Computed values

Calculations on Bi2O6U (P-3m1) with HSE yield a calculated electronic band gap of 2.68 eV. With r2SCAN+U, we obtain for CoO2Rb (P4/nmm) a maximum local moment m_max of 2.68 μ_B and a magnetization of 0.00 T. With HSE06+D3, we obtain for ordered Hg0.8Cd0.2O (C2) a calculated electronic band gap of 2.37 eV. Calculations on CaRu2As2 (I4/mmm) with GGA-PBE yield a density of 7.06 g cm⁻³, an E_compound − E_competing phases of -86 meV/atom, an energy of cohesion of 4.91 eV per atom and a total density of states (TDOS) at E_F of 0.30 per eV per atom. With HSE06+D3, we obtain for Pt2IBr3 (Cc) a calculated minimum vertical gap between the valence and conduction bands of 2.16 eV, a density of 8.04 g cm⁻³ and an E_compound − E_competing phases of -7 meV/atom. With GGA-PBEsol, we obtain for YSc2AlN4 (Cm) (+1% biaxial strain in the (001) plane) a volume per atom of 11.5 Å³ per atom. With r2SCAN+rVV10, we obtain for FrH (Pm-3m) a magnetic moment per atom of 0.00 Bohr magnetons per atom. Calculations on AuGeLi2 (F-43m) with MS2 yield a near-Fermi-level density of states (DOS, window half-width ≈ 0.2 eV) of 0.251 states/eV per atom and an average electron speed at the Fermi level of 9.960 10⁵ m/s. With GGA-PBEsol, we obtain for AlCNbW (P63mc) a volume per atom of 13.7 Å³ per atom. Calculations on B7GaN6P2 (Cm) (at 1.5 gigapascals) with PBE+D4 yield a harmonic mean of the directional hole effective masses of 0.420 m_0. With HSE, we obtain for Rb2NaY(BO3)2 (P-3m1) a calculated minimum vertical gap between the valence and conduction bands of 5.41 eV, a density of 3.96 g cm⁻³ and an E_compound − E_competing phases of 2 meV/atom. With HSE, we obtain for half-Heusler InLiSn a calculated electronic band gap of 0.12 eV. Calculations on Ba2F4Na2Te (Cmmm) with r²SCAN yield a density of 4.62 g cm⁻³, an E_compound − E_competing phases of 43 meV/atom and an energy of cohesion of 4.47 eV per atom. With GGA-PBEsol, we obtain for LaPb2 (Cmmm) a logarithmically averaged phonon energy ħω_log of 7.1 meV, a London penetration depth λ_L in the clean limit of 58 nm, a ξ_0 (clean limit) of 1536 nm and a λ × mean-squared phonon energy of 37 meV². Calculations on RuPtAgAl (F-43m) with rVV10 yield a calculated electronic band gap of 0.00 eV. With r2SCAN+rVV10, we obtain for O3Yb2 (C2/m) (remark: the magnetic order is undecided) a maximum local moment m_max of 0.93 μ_B, a magnetization of 0.36 T and an energy advantage of parallel spin alignment over the best alternative arrangement of 1 meV per magnetic atom. In experiments on O3Yb2 (Ia-3), the ordered moment is 1.86 μB (for Yb, 1.25 K, site II). With GGA-PBEsol, we obtain for zinc-blende InP (F-43m) an isotropic shear modulus μ (Hill approximation) of 32.43 GPa, an isotropic Young's modulus in the Voigt–Reuss–Hill (VRH) scheme of 83.84 GPa, an elastic stiffness coefficient c11 of 95.33 GPa, an elastic stiffness coefficient c12 of 53.41 GPa, an elastic stiffness coefficient c44 of 43.45 GPa and a ν (Hill average) of 0.293. Experiment gives InP (F-43m) a shear modulus of 36.5 GPa (zincblende, isotropic polycrystal average), a Young's modulus of 86 GPa, a C11 of 102.2 GPa (zinc-blende, single crystal, 298 K, average of three measurements, ultrasound velocity), a C12 of 56.1 GPa (zincblende, 300 K), a C44 of 46 GPa (single crystal, 298 K) and a Poisson's ratio of 0.36. Calculations on Au3Cu (Pm-3m) with DFT-LDA yield a volume per atom of 15.2 Å³ per atom. Experiment gives it a volume of 15.58 Å³/atom (diffraction). Calculations on the BInP2(11-20) surface (R3m) (3.6-Å-thick slab) with GGA-PBEsol yield a surface electron affinity χ of 4.24 eV. Calculations on CsSe3YZn (Cmcm) with an optimally tuned hybrid (PBE-based, with a spin-orbit correction) yield an offset of the lowest direct gap above the band gap, calculated with the optimally tuned hybrid of 0.09 eV. Calculations on Al2Ni (Fm-3m) with r²SCAN yield a formation energy per atom of -0.45 eV per atom. With r2SCAN+rVV10, we obtain for Hg2PrRh2Tl5 (Amm2) (remark: 4f moments left out; the magnetic order is undecided) a magnetic moment per atom of 0.04 Bohr magnetons per atom. Calculations on U2BC (C2/m) with r²SCAN yield a density of 14.93 g cm⁻³, an E_compound − E_competing phases of 67 meV/atom, an energy of cohesion of 6.52 eV per atom and a total density of states (TDOS) at E_F of 1.16 per eV per atom. Calculations on Cs3O6Te2Tl (P3m1) with HSE06 with spin-orbit coupling yield a CBM Rashba splitting coefficient calculated with HSE06 of 0.36 eV Å, a HSE06 Rashba coefficient α_R at the VBM of 0.17 eV Å, an overall uniaxial spin fraction at the conduction band minimum in HSE06 of 50 %, a direct–fundamental bandgap difference ΔE_g in HSE06 with SOC of 0.00 eV, an overall proportion of VBM spin polarization along one axis from HSE06 of 50 % and a ΔE_valley (VBM, HSE06) of 0.000 meV.